Calculated properties

| Compound | Symmetry | Case | measured | Theory | Result |
|---|---|---|---|---|---|
| (100) orthorhombic strontium stannate surface | Pnma | - | - | DFT (r2SCAN) | specific surface energy 1.41 J/m^2 |
| Pr2Co2Al | Immm | - | - | DFT (r2SCAN) | bulk modulus B_0 70 GPa |
| monoclinic Ca4PI5 | C2/m | - | - | DFT (r2SCAN) | shear modulus G 14 GPa; elastic modulus 33 GPa |
| NaLiHgTe2 | C2/m | - | - | r²SCAN+rVV10 | calculated SOC-corrected minimum direct gap 0.90 eV |
| tetragonal barium triselenide | P-421m | bromine replacing selenium (BrSe), Wyckoff 4e, x = 0.19, y = 0.69, z = 0.48 | - | r²SCAN+rVV10 with HSE06 band edges | zero-phonon energy for electron capture at a centre of charge +1 1.13 eV; reorganization energy for electron capture by the q = +1 defect 0.74 eV; average vibrational quantum for electron capture by a centre of charge +1 15 meV; lower-bound Huang-Rhys factor for capture of an electron by the defect with charge +1 48.0; classical electron capture barrier ΔE_b (initial charge +1) 0.05 eV |
| PbTe(100) (Fm-3m)/Ba2PCl(10-14) (R-3m) interface | - | - | - | r²SCAN+rVV10 | interfacial work of separation 0.88 J/m^2; shortest film–substrate distance 2.80 Å; potential step due to the interface dipole 1.88 eV |
| CdZn3O4 | R-3m | - | CdZn3O4 (alloy, P63mc): band gap = 2.46 eV (film, near-band-edge luminescence) | DFT-PBEsol | calculated min. direct gap 0.265 eV |
| trigonal LaCaNaF6 | P3 | - | - | DFT (r2SCAN) | E_f -4.07 eV atom⁻¹ |
| FeNb4Se8 | P63/mmc | - | - | DFT (r2SCAN) | ⟨q_Bader⟩(Fe) 0.98 e; ⟨q_Bader⟩(Nb) 1.43 e; ⟨q_Bader⟩(Se) -0.84 e |
| rhombohedral Ga3Pd4 | R-3 | - | - | DFT (r2SCAN) | L* 79; a* 3; CIE 1976 b* coordinate 6; chroma (C*_ab) 7 |
| monoclinic Bi3SbTe6 | P21/m | valence-band holes | - | HSE06 with spin–orbit coupling | Seebeck coefficient at 300 K and a carrier concentration of 1e+18 cm⁻³ 513 μV/K; Seebeck coefficient at 300 K and a carrier concentration of 1e+19 cm⁻³ 317 μV/K; Seebeck coefficient at 300 K and a carrier concentration of 1e+20 cm⁻³ 138 μV/K |
| monoclinic KHPO3F | P21 | - | - | DFT (r2SCAN) | formation energy relative to the convex hull 0.0 meV/atom; atomization energy per atom 4.56 eV atom⁻¹; density ρ 2.37 g/cm3 |
| triclinic C16H9BCl4F2N2O | P-1 | - | - | r²SCAN+rVV10 | electric field gradient (EFG) V_zz at boron nuclei -0.078 ×10²¹ V/m²; η of the EFG at B 0.96; abs(C_Q) for B 0.076 MHz; highest pure quadrupole resonance frequency of boron 0.044 MHz; electric field gradient (EFG) V_zz at oxygen nuclei 16.8 ×10²¹ V/m²; η of the EFG at O 0.60 |
| Cs5AgO | C2/c | - | - | DFT (r2SCAN) | electric field gradient (EFG) V_zz at silver nuclei -2.03 ×10²¹ V/m²; η of the EFG at Ag 0.50; electric field gradient (EFG) V_zz at oxygen nuclei 1.32 ×10²¹ V/m²; η of the EFG at O 0.98; abs(C_Q) for O 0.816 MHz; highest pure quadrupole resonance frequency of oxygen 0.217 MHz |
| rhombohedral ZrMgN2 | R-3m | mobile electrons | - | HSE06 with spin–orbit coupling | (PF/τ)_max (300 K) 11 ×10¹⁰ W/(m K² s); (PF/τ)_max (600 K) 29 ×10¹⁰ W/(m K² s); (PF/τ)_max (900 K) 53 ×10¹⁰ W/(m K² s) |
| TiCu2P | I41/amd | - | - | DFT (r2SCAN) | F_vib including zero-point energy at 50 K 41 meV/atom; F_vib including zero-point energy at 100 K 38 meV/atom; F_vib including zero-point energy at 200 K 25 meV/atom; F_vib including zero-point energy at 298 K 2 meV/atom; F_vib including zero-point energy at 600 K -110 meV/atom; F_vib including zero-point energy at 1000 K -318 meV/atom |